{"compound": "monoclinic Bi6TiO16P2", "space_group": "C2, No. 5", "method": "HSE06", "calculated least direct gap [eV]": 4.10, "calculated band gap with spin-orbit coupling [eV]": 3.79, "calculated least direct gap with spin-orbit coupling [eV]": 3.80}
{"compound": "rhombohedral LaSbO3", "space_group": "R3m, No. 160", "method": "PBEsol", "volume [Å³/atom]": 20.5}
{"compound": "Cu2AlGaS4", "space_group": "P2221", "system": "2 + 2 superlattice", "method": "r²SCAN", "onset of strong absorption (10 per μm) [eV]": 2.609, "reflectance at 589 nm [%]": 23.45, "refractive index at 589 nm": 2.873, "extinction coefficient at 589 nm": 0.112, "refractive index at 193 nm": 2.563, "extinction coefficient at 193 nm": 1.549}
{"compound": "beta-Ti3Au", "space_group": "Pm-3n", "system": "(321) surface", "method": "r²SCAN", "surface energy [J/m2]": 2.17}
{"compound": "orthorhombic Ti2Zr3Pb5O15", "space_group": "Cmm2, No. 35", "method": "r²SCAN", "electrons per atom (filled shells, Ti 3d)": 2.0, "band centre from the valence band top (filled shells, Ti 3d) [eV]": -3.34, "electrons per atom (filled shells, O 2p)": 4.9, "band centre from the valence band top (filled shells, O 2p) [eV]": -2.45}
{"compound": "monoclinic Bi3Mg2Ba2", "space_group": "C2/m, No. 12", "method": "r²SCAN+rVV10", "electron mass (at 20° from [101]) [m_e]": 0.22, "electron mass (along b) [m_e]": 0.24, "electron mass (along [10−1]) [m_e]": 0.73}
{"compound": "VPd2Pt2", "space_group": "P4/m", "system": "1 + 1 superlattice", "method": "PBEsol", "energy of formation [eV/atom]": -0.31}
{"compound": "monoclinic Zn4Ni2Sr3", "space_group": "C2/m, No. 12", "method": "r²SCAN", "elastic constant (C46) [GPa]": -3.4}
{"compound": "hexagonal LiKS", "space_group": "P-6m2, No. 187", "method": "PBEsol", "energy of formation [eV/atom]": -1.19}
{"compound": "tetragonal CuRh2Ni5", "space_group": "I4/mmm, No. 139", "method": "r²SCAN", "mean interband ε2 from 800 to 2500 nm": 64}
{"compound": "Cu2InBTe4", "space_group": "I-4", "method": "evGW0@r²SCAN", "calculated smallest direct gap [eV]": 1.441}
{"compound": "triclinic Zr6Sc3C8", "space_group": "P1, No. 1", "method": "LDA", "calculated band gap [eV]": 0.00}
{"compound": "trigonal Pd2Ti4La", "space_group": "P-3m1, No. 164", "method": "r²SCAN", "net moment [μB/atom]": 0.00}
{"compound": "monoclinic VNi2Te2Se", "space_group": "P2_1/m, No. 11", "method": "r²SCAN+rVV10", "elastic constant (C44) [GPa]": 36.4, "elastic constant (C55) [GPa]": 17.7, "elastic constant (C66) [GPa]": 16.7, "elastic constant (C15) [GPa]": 2.5, "elastic constant (C25) [GPa]": 5.9, "elastic constant (C35) [GPa]": 24.5}
{"compound": "rhombohedral TiSc3Rb3S8", "space_group": "R-3m, No. 166", "method": "r²SCAN + SOC", "valence spin splitting [meV]": 0.00, "valence spin splitting coefficient α [eV Å]": 0.00, "conduction spin splitting [meV]": 0.00, "conduction spin splitting coefficient α [eV Å]": 0.00}
{"compound": "trigonal Ni3Ti2ZrSi3", "space_group": "P3m1, No. 156", "system": "(0001)-plane biaxial strain: +3%", "method": "WC", "calculated smallest direct gap [eV]": 0.960}
{"compound": "orthorhombic Ta2TiC", "space_group": "Cmmm, No. 65", "system": "fixed ZrTa2C cell", "method": "SCAN", "density of states within about 0.2 eV of the Fermi level [states/eV per atom]": 0.679, "mean Fermi velocity [10⁵ m/s]": 3.226}
{"compound": "tetragonal Rh2TiSc", "space_group": "P4/mmm, No. 123", "method": "r²SCAN", "unscreened plasma energy of free electrons [eV]": 5.17, "least unscreened plasma energy over polarisations [eV]": 4.33, "lowest plasmon [eV]": 11.11, "sunlight absorbed by an opaque piece [%]": 44, "daylight through a 10 nm film [%]": 32, "width of hyperbolic range [eV]": 0.00}
{"compound": "β-Al0.25In0.5Ga1.25O3–β-In0.25Ga1.75O3 heterointerface grown on β-Al0.25In0.5Ga1.25O3(010)", "method": "a dielectric-dependent hybrid + SOC", "electron barrier from the first layer into the second [eV]": 0.005, "calculated first layer's gap [eV]": 4.544, "calculated second layer's gap [eV]": 4.652}
{"compound": "cubic AgRb2AsCl6", "space_group": "Fm-3m, No. 225", "method": "r²SCAN+rVV10", "electrons per atom (filled shells, Rb 4p)": 6.0, "band centre from the valence band top (filled shells, Rb 4p) [eV]": -10.53, "electrons per atom (filled shells, Ag 4d)": 9.8, "band centre from the valence band top (filled shells, Ag 4d) [eV]": -3.00, "electrons per atom (filled shells, As 4s)": 2.0, "band centre from the valence band top (filled shells, As 4s) [eV]": -10.16}
{"compound": "CaInF3", "space_group": "R3m", "system": "at 300 K", "method": "r²SCAN", "frequency below which heat is carried in 100 nm grains (50%) [cm-1]": 47, "frequency below which heat is carried in 100 nm grains (90%) [cm-1]": 223}
{"compound": "R-3m B6O(10-11) on Pnnm RuAs2(010)", "method": "r²SCAN+rVV10", "work of separation [J/m²]": 2.75, "shortest distance across [Å]": 1.87, "interface dipole [eV]": 0.947}
{"compound": "orthorhombic IrSrSi2", "space_group": "Cmcm, No. 63", "method": "r²SCAN", "unscreened plasma energy of free electrons [eV]": 4.85, "least unscreened plasma energy over polarisations [eV]": 3.04, "lowest plasmon [eV]": 15.77, "plasmonic quality −ε1/ε2 at 633 nm": 0.15, "sunlight absorbed by an opaque piece [%]": 43, "daylight through a 10 nm film [%]": 38}
{"compound": "tetragonal Pt2LaSr", "space_group": "P4/mmm, No. 123", "method": "r²SCAN", "energy of formation [eV/atom]": -1.05}
{"compound": "monoclinic ZnCu2GeTe3S", "space_group": "Cm, No. 8", "method": "r²SCAN", "energy of formation [eV/atom]": -0.29}
{"compound": "tetragonal CdTl4I6", "space_group": "P4/mnc, No. 128", "system": "structure relaxed with r2SCAN+rVV10", "method": "an optimally tuned hybrid with spin-orbit coupling", "calculated least direct gap [eV]": 2.75, "observed": "optical gap 2.8 eV (at an unstated temperature)"}
{"compound": "tetragonal Sn2Ca2AsP", "space_group": "P4mm, No. 99", "method": "HSE06", "density of states within about 0.4 eV of the Fermi level [states/eV per atom]": 0.190, "shear modulus (Hill average) [GPa]": 27.84, "Young's modulus (Hill average) [GPa]": 70.04, "elastic constant C11 [GPa]": 80.83, "elastic constant C12 [GPa]": 54.36, "elastic constant C13 [GPa]": 16.44}
{"compound": "monoclinic Cu2Ba3Rb2Sb2S10", "space_group": "C2/m, No. 12", "system": "holes", "method": "r²SCAN + SOC", "remark": "The undoped crystal's own electrons and holes change the coefficient by 10 μV/K or more up to 10¹⁸ per cm³ at 900 K, and the second set's often at heavier doping and lower temperature too. Those values hang on the gap, and on giving electrons and holes the same relaxation time. r2SCAN usually makes a gap too narrow", "Seebeck coefficient at 600 K (doping 1e+18 per cm³) [μV/K]": 712, "Seebeck coefficient at 600 K (doping 1e+19 per cm³) [μV/K]": 513, "Seebeck coefficient at 600 K (doping 1e+20 per cm³) [μV/K]": 314, "Seebeck coefficient at 600 K (doping 1e+21 per cm³) [μV/K]": 112}
{"compound": "NbN(100) [Fm-3m] deposited on TcP3(100) [Pnma]", "method": "r²SCAN+rVV10 with HSE06 band edges", "remark": "this method failed a lab check: a barrier's change between two metals on one substrate", "electron barrier [eV]": 0.174, "hole barrier [eV]": 0.776}
{"compound": "trigonal TiInTe2", "space_group": "P-3m1, No. 164", "method": "r²SCAN+rVV10", "shear modulus [GPa]": 19.1, "Young's modulus [GPa]": 49.4, "Poisson ratio": 0.29, "density [g/cm³]": 6.24, "hydrostatic bulk modulus [GPa]": 39.5, "universal anisotropy index": 0.50}
{"compound": "rhombohedral Ce3LiK3S8", "space_group": "R-3m, No. 166", "method": "r²SCAN", "r2SCAN gap without the coupling [eV]": 1.04}
{"compound": "monoclinic Pu2NaRbBr8", "space_group": "P2/m, No. 10", "method": "r²SCAN+rVV10", "electron density of states mass [m_e]": 19, "effective density of conduction states at 300 K [per cm³]": 2e+21, "distance to the next conduction band of its spin [eV]": 0.17, "hole density of states mass [m_e]": 29, "effective density of valence states at 300 K [per cm³]": 3.9e+21, "distance to the next valence band of its spin [eV]": 0.09}